Computed values

Crystal, Symmetry, Case, Method, Remark, Result, measured
orthorhombic MgN2Si, Pna2_1, "Ni incorporated on the Si sublattice (Ni(Si)), 1 in 8", BLYP+U, -, net spin moment of the cell 3.989 μB; largest spin moment on one atom 1.895 μB, -
tetragonal Ta2VW3, P4/mmm, -, r2SCAN, "metallic, and in good metals electrons carry most of the heat", electronic thermal conductivity by Wiedemann Franz at 300 K 82 W/(m K); bulk over shear modulus 4.01; longitudinal sound speed 4.53 km/s; transverse sound speed 1.96 km/s; mean sound speed 2.21 km/s; Debye temperature 261 K; minimum lattice thermal conductivity 0.74 W/(m K), -
hexagonal O3Zn4Zr9, P6_3/mmc, -, r2SCAN, -, field gradient Vzz (O) -1.23 ×10²¹ V/m²; field gradient's asymmetry (O) 0.31; quadrupole coupling size (O) 0.761 MHz; highest NQR line (O) 0.224 MHz, -
monoclinic AgLa3Ni, C2/m, -, r2SCAN, -, mean Bader charge (La) 0.92 e; mean Bader charge (Ni) -1.40 e; mean Bader charge (Ag) -1.36 e, -
Ruddlesden-Popper Ba3S7Zr2, P4_2/mnm, on the r2SCAN+rVV10 structure, r²SCAN0, -, theoretical least direct gap 2.54 eV, "band gap = 1.28 eV (single crystal, 295 K, photoluminescence peak)"
ferroelectric orthorhombic HfO2, -, Ti–H complex (Ti(Hf)–H(i)), PBE0, -, binding energy (positive if they attract) (Ti_Hf(+1) + H_i(+1) → Ti_Hf–H_i(+2)) 0.19 eV; binding energy (positive if they attract) (Ti_Hf(0) + H_i(+1) → Ti_Hf–H_i(+1)) 0.20 eV; binding energy (positive if they attract) (Ti_Hf(-1) + H_i(+1) → Ti_Hf–H_i(0)) 0.54 eV; binding energy (positive if they attract) (Ti_Hf(-1) + H_i(-1) → Ti_Hf–H_i(-2)) 0.00 eV; binding energy (positive if they attract) (Ti_Hf(-2) + H_i(-1) → Ti_Hf–H_i(-3)) -0.02 eV, -
triclinic Pb3SSe3Sn, P1, "neutral Pb-site vacancy (V(Pb)) (site 3 of 3), 32-atom cell", HSE06, -, mean outward shift of the defect site's first shell of neighbours 0.105 Å; largest shift of a host atom 0.407 Å, -
orthorhombic AlCa2CrO5, Ima2, transition: Néel, "HSE06 fit to orders, Monte Carlo", -, Néel temperature by the fit to orders in HSE06 145 K, -
PrB6, Pm-3m, -, r2SCAN, -, "electrons per atom (filled shells, Pr 5d) 1.7; band centre from the Fermi level (filled shells, Pr 5d) -4.67 eV; electrons per atom (filled shells, B 2p) 2.4; band centre from the Fermi level (filled shells, B 2p) -6.02 eV", -
trigonal Ca2O3V, P-3m1, -, r²SCAN+U, -, magnetic moment 0.0 μB/atom, -
H10B2N2, Pc, -, r²SCAN+rVV10, -, volume 7 Å³/atom, -
orthorhombic H7K3Os, Fmm2, -, HSE06, -, theoretical band gap 4.0 eV, -
cubic CuS8Sc6, Fm-3m, -, r²SCAN+rVV10, -, volume 18 Å³/atom, -
hexagonal Ge2Mg4PdPt, P-6m2, -, PBEsol, -, density of states within about 0.2 eV of the Fermi level 0.238 states/eV per atom, -
monoclinic CsGdNiS3, P2_1/m, -, r²SCAN+rVV10, -, volume 28 Å³/atom, -
monoclinic MoS5SeTa2, Cm, -, HSE06+D3(BJ), -, formation energy -1.1 eV/atom, -
orthorhombic Cs4GeSnTe8Zn2, F222, -, r²SCAN+rVV10, -, shear modulus 6 GPa; Young's modulus 16 GPa, -
monoclinic Ag4F9Zn2, C2/c, -, r2SCAN, -, "electrons per atom (filled shells, Ag 4d) 9.8; band centre from the Fermi level (filled shells, Ag 4d) -1.52 eV; electrons per atom (filled shells, Zn 3d) 10; band centre from the Fermi level (filled shells, Zn 3d) -4.32 eV; electrons per atom (filled shells, F 2p) 5.7; band centre from the Fermi level (filled shells, F 2p) -4.01 eV", -
orthorhombic AlAu4Ca2GaMg2, C222, -3% biaxial strain in the (010) plane, PET-OMat-S (machine-learned potential), -, volume 21 Å³/atom, -
LuAcS3, Cmcm, -, HSE06, -, theoretical band gap 1.8 eV, -
In2Te2S, I41md, -, r²SCAN + spin-orbit coupling, -, valence spin splitting 0.00 meV; valence spin splitting coefficient α 0.07 eV Å; conduction spin splitting 18 meV; conduction spin splitting coefficient α 0.53 eV Å, -
rhombohedral As2BiSn, R3m, -, r²SCAN+rVV10, -, permittivity at 633 nm (ε1) 3.4; permittivity at 633 nm (ε2) 27, -
cubic Na10Sn12Sr, I-43m, -, r2SCAN, -, distance to the next valence band 0.00 eV, -
monoclinic Ba2CaTe4Y, P2/m, -, r²SCAN+rVV10, -, theoretical band gap 0.0 eV, -